Selenium
Electron affinity: 195 kJ/mol

Tin
Electron affinity: 107 kJ/mol